Calculated properties

Q: What does DFT-r2SCAN give for Ni3CoNb2 (P63/mmc, no. 194)?
A: The mean atomic volume is 12.8 Å3/atom.

Q: What does SevenNet-0+D3(BJ) (machine-learned potential) give for RuZrLiSb (F-43m, no. 216)?
A: The mean atomic volume is 16.5 Å3/atom.

Q: What does r2SCAN+rVV10 give for PdKSb2 (R3m, no. 160)?
A: The mean atomic volume is 28.6 Å3/atom.

Task: estimate the DFT-r2SCAN result for GaBAs2 (P-4m2) (at 9 GPa).
Answer: mean atomic volume 16.6 Å3/atom

Q: What does r2SCAN+rVV10 give for KBaW3O10 (C2/m) (no spin)?
A: The mean atomic volume is 13.2 Å3/atom.

Task: estimate the DFT-r2SCAN result for Bi4O7 (C2221, no. 20) (NSP calculation).
Answer: mean atomic volume 15.5 Å3/atom
In experiments on Bi4O7 (P-1), the volume is 15.47 Å³/atom (diffraction).

Task: estimate the DFT-r2SCAN result for PaCaO2N (I4/mcm, no. 140).
Answer: mean atomic volume 15.2 Å3/atom

Task: estimate the DFT-r2SCAN result for AlNiLa (C2/m, no. 12).
Answer: mean atomic volume 20.9 Å3/atom

Q: What does DFT-r2SCAN give for Cu7Pt5 (P2, no. 3)?
A: The mean atomic volume is 13.3 Å3/atom.

Task: estimate the DFT-r2SCAN result for NiTa (P4/mmm, no. 123).
Answer: mean atomic volume 14.0 Å3/atom

Task: estimate the DFT-PBEsol result for RhRuBa2Ge2 (P-4m2, no. 115).
Answer: mean atomic volume 25.5 Å3/atom

Q: What does HSE06+D3(BJ) give for Cu2SbPS8 (C2, no. 5)?
A: The mean atomic volume is 23.3 Å3/atom.

Q: What does DFT-HSE06 give for wurtzite-stannite Cu2CdGeS4 (Pmn21) (-0.5% biaxial strain in the (010) plane)?
A: The mean atomic volume is 20.0 Å3/atom.
When unstrained Cu2CdGeS4 (Pmn21) is measured, the volume is 19.85 Å³/atom (diffraction).

Task: estimate the DFT-PBEsol result for AuCu3Pd (Cm, no. 8) (at p = 8 GPa).
Answer: mean atomic volume 12.7 Å3/atom

Q: What does DFT-PBEsol give for AlMnRuZr (F-43m, no. 216) (+0.8% [001] uniaxial strain)?
A: The mean atomic volume is 14.8 Å3/atom.

Q: What does DFT-PBEsol give for BaYAgTe3 (Cmcm)?
A: The mean atomic volume is 30.9 Å3/atom.
In experiments on BaYAgTe3 (Cmcm), the volume is 31.42 Å³/atom (diffraction).

Q: What does rVV10 give for Nb2PdTe6 (C2/m, no. 12)?
A: The mean atomic volume is 28.2 Å3/atom.

Task: estimate the DFT-r2SCAN result for GaHg2CuS4 (Pmn21, no. 31).
Answer: mean atomic volume 22.0 Å3/atom

Q: What does AM05 give for CsCl-type InLa (Pm-3m)?
A: The mean atomic volume is 30.1 Å3/atom.

Task: estimate the DFT-r2SCAN result for Sr6SSe3Te2 (C2/m, no. 12).
Answer: mean atomic volume 32.6 Å3/atom

Task: estimate the r2SCAN+rVV10 result for PbLiRbCl6 (P312, no. 149).
Answer: mean atomic volume 30.0 Å3/atom

Q: What does DFT-HSE06 give for TaHfB4 (Immm, no. 71)?
A: The mean atomic volume is 9.4 Å3/atom.

Task: estimate the MACE-MPA-0 (machine-learned potential) result for Co4IrTa (F-43m, no. 216) ((001)-plane biaxial strain: +1.5%).
Answer: mean atomic volume 12.7 Å3/atom

Q: What does r2SCAN+rVV10 give for GaRbPo2 (I4/mcm, no. 140)?
A: The mean atomic volume is 35.8 Å3/atom.

Q: What does DFT (LDA) give for Al2Co (Fm-3m, no. 225)?
A: The mean atomic volume is 14.3 Å3/atom.

Q: What does DFT-HSE06 give for Al5PAs4 (R3m, no. 160)?
A: The mean atomic volume is 22.4 Å3/atom.

Q: What does DFT-r2SCAN give for CaSrNCl (R3m, no. 160)?
A: The mean atomic volume is 20.9 Å3/atom.

Task: estimate the r2SCAN+D4 result for Li6SbTe2 (P-3m1, no. 164).
Answer: mean atomic volume 22.7 Å3/atom

Q: What does LAK give for Sn3Pb3S4Se2 (P3m1, no. 156) (-1% [0001] uniaxial strain) (remark: doubtful: it relaxed to a cell whose proportions differ from the given one's by over 8%)?
A: The mean atomic volume is 29.6 Å3/atom.

Q: What does r2SCAN+rVV10 give for MnNi3Te8 (C2/m, no. 12)?
A: The mean atomic volume is 23.6 Å3/atom.

Q: What does DFT-r2SCAN give for GaIn5Sb6 (P3m1, no. 156) (at p = 4 GPa)?
A: The mean atomic volume is 31.7 Å3/atom.

Task: estimate the AM05 result for alpha′-InAg3 (-1% [111] uniaxial strain) (remark: doubtful: the k-mesh, or the interpolation on it, may be too coarse).
Answer: mean atomic volume 17.7 Å3/atom
In the lab, unstrained InAg3 (Pm-3m) shows a volume of 17.79 Å³/atom (diffraction).